- a-HfO2–crystalline Mo interface, with 7 interfacial O atoms per nm²: r²SCAN with HSE06 band edges (remark: a learned potential made the glass; doubtful) hole barrier 3.40 eV
- Sc6FeAl2 intermetallic (space group P-62m): vdW-DF2 density of states within about 0.2 eV of the Fermi level 1.311 states/eV per atom
- α-CuGaO2: DFT-r2SCAN Frohlich mass (hole) 2.7 m_e, Frohlich mass (electron) 0.50 m_e
- cadmium telluride (CdTe) (space group Pmmn): DFT-r2SCAN volume 38.2 Å³/atom; vs observed: CdTe (F-43m): volume = 34.01 Å³/atom (diffraction)